Computed values

Ir2ZnAl (Fm-3m, cubic), element: Zn
functional: PBEsol, harmonic, at constant volume
constant-volume heat capacity at 298 K (PBEsol, harmonic approximation): 91.6 J/(mol K)

PbSbO2I (I4mm, tetragonal)
functional: PBEsol, harmonic, at constant volume
constant-volume heat capacity at 298 K (PBEsol, harmonic approximation): 114.0 J/(mol K)

CaMg4Ge3 (P4/mmm, tetragonal), element: Ca
functional: PBEsol, harmonic, at constant volume
constant-volume heat capacity at 298 K (PBEsol, harmonic approximation): 186.4 J/(mol K)

BaIn2Ga2 (I4/mmm)
functional: PBEsol, harmonic, at constant volume
constant-volume heat capacity at 298 K (PBEsol, harmonic approximation): 121.5 J/(mol K)

T′-samarium copper oxide (Sm2CuO4) (I4/mmm, tetragonal)
functional: PBEsol, harmonic, at constant volume
constant-volume heat capacity at 298 K (PBEsol, harmonic approximation): 144.9 J/(mol K)
lab value: heat capacity 152 J/(mol K) (298 K, low-temperature calorimetry of Holubar et al.)

LuCuO2 (R-3m, rhombohedral), element: Cu
functional: PBEsol, harmonic, at constant volume
constant-volume heat capacity at 298 K (PBEsol, harmonic approximation): 81.6 J/(mol K)

Zr6OsBi2 (P-62m, hexagonal), element: Os
functional: PBEsol, harmonic, at constant volume
constant-volume heat capacity at 298 K (PBEsol, harmonic approximation): 216.0 J/(mol K)

LaO(OH) (lanthanum hydroxide oxide) (P2_1, monoclinic)
functional: PBEsol, harmonic, at constant volume
constant-volume heat capacity at 298 K (PBEsol, harmonic approximation): 70.0 J/(mol K)

PrCd3 (Fm-3m, cubic)
functional: PBEsol, harmonic, at constant volume
constant-volume heat capacity at 298 K (PBEsol, harmonic approximation): 98.0 J/(mol K)

LiPd2Sb (Fm-3m, cubic), element: Sb
functional: PBEsol, harmonic, at constant volume
constant-volume heat capacity at 298 K (PBEsol, harmonic approximation): 92.8 J/(mol K)

GdNiZnGa3 (Cmcm)
functional: PBEsol, harmonic, at constant volume
constant-volume heat capacity at 298 K (PBEsol, harmonic approximation): 142.8 J/(mol K)

β-manganese(IV) oxide (MnO2)
functional: PBEsol, harmonic
constant-volume heat capacity at 298 K (PBEsol, harmonic approximation): 52.8 J/(mol K)
lab value: heat capacity 54 J/(mol K) (β, 298 K)

ZrZnIn2 (P4/mmm, tetragonal), element: Zr
functional: PBEsol, harmonic, at constant volume
constant-volume heat capacity at 298 K (PBEsol, harmonic approximation): 96.4 J/(mol K)

KZnAs (P6_3/mmc, hexagonal), element: K
functional: PBEsol, harmonic, at constant volume
constant-volume heat capacity at 298 K (PBEsol, harmonic approximation): 72.0 J/(mol K)

NaBi (P4/mmm, tetragonal)
functional: PBEsol, harmonic, at constant volume
constant-volume heat capacity at 298 K (PBEsol, harmonic approximation): 48.8 J/(mol K)

ZrRh2Be (Fm-3m, cubic), element: Be
functional: PBEsol, harmonic, at constant volume
constant-volume heat capacity at 298 K (PBEsol, harmonic approximation): 91.2 J/(mol K)

Hf3Ge2 (P4/mbm), element: Ge
functional: PBEsol, harmonic, at constant volume
constant-volume heat capacity at 298 K (PBEsol, harmonic approximation): 118.5 J/(mol K)

TiBeSi (P63/mmc)
functional: PBEsol, harmonic, at constant volume
constant-volume heat capacity at 298 K (PBEsol, harmonic approximation): 56.7 J/(mol K)

PdSnS (P2_13, cubic)
functional: PBEsol, harmonic, at constant volume
constant-volume heat capacity at 298 K (PBEsol, harmonic approximation): 69.6 J/(mol K)

HfAuAl (P6_3mc, hexagonal), element: Au
functional: PBEsol, harmonic, at constant volume
constant-volume heat capacity at 298 K (PBEsol, harmonic approximation): 69.9 J/(mol K)

Li3YSb2 (P-3m1, trigonal), element: Sb
functional: PBEsol, harmonic, at constant volume
constant-volume heat capacity at 298 K (PBEsol, harmonic approximation): 134.4 J/(mol K)

CsNaAc2O4 (P3m1, trigonal)
functional: PBEsol, harmonic, at constant volume
constant-volume heat capacity at 298 K (PBEsol, harmonic approximation): 182.4 J/(mol K)

ThIrSn (P-62m), element: Sn
functional: PBEsol, harmonic, at constant volume
constant-volume heat capacity at 298 K (PBEsol, harmonic approximation): 72.9 J/(mol K)

Hf2CoCuSn2 (I-42d, tetragonal), element: Sn
functional: PBEsol, harmonic, at constant volume
constant-volume heat capacity at 298 K (PBEsol, harmonic approximation): 141.6 J/(mol K)

Tl2ThSnTe4 (C2/m, monoclinic)
functional: PBEsol, harmonic, at constant volume
constant-volume heat capacity at 298 K (PBEsol, harmonic approximation): 196.8 J/(mol K)

Zr3C2 (Fddd, orthorhombic)
functional: PBEsol, harmonic, at constant volume
constant-volume heat capacity at 298 K (PBEsol, harmonic approximation): 98.0 J/(mol K)

TiTaH4 (I41/amd), element: H
functional: PBEsol, harmonic, at constant volume
constant-volume heat capacity at 298 K (PBEsol, harmonic approximation): 54.6 J/(mol K)

Rb2CuRhCl6 (Fm-3m, cubic)
functional: PBEsol, harmonic, at constant volume
constant-volume heat capacity at 298 K (PBEsol, harmonic approximation): 239 J/(mol K)

Y2O3 (yttrium sesquioxide) (R-3c, rhombohedral)
functional: PBEsol, harmonic, at constant volume
constant-volume heat capacity at 298 K (PBEsol, harmonic approximation): 102.0 J/(mol K)
lab value: Y2O3 (cubic, Ia-3): heat capacity 99 J/(mol K)

CsNaThTe3 (Cmcm), element: Cs
functional: PBEsol, harmonic, at constant volume
constant-volume heat capacity at 298 K (PBEsol, harmonic approximation): 146.4 J/(mol K)

ErMg3 (Fm-3m, cubic)
functional: PBEsol, harmonic, at constant volume
constant-volume heat capacity at 298 K (PBEsol, harmonic approximation): 94.0 J/(mol K)

ThSi2-type barium digermanide (BaGe2)
functional: PBEsol, harmonic, at constant volume
constant-volume heat capacity at 298 K (PBEsol, harmonic approximation): 72.9 J/(mol K)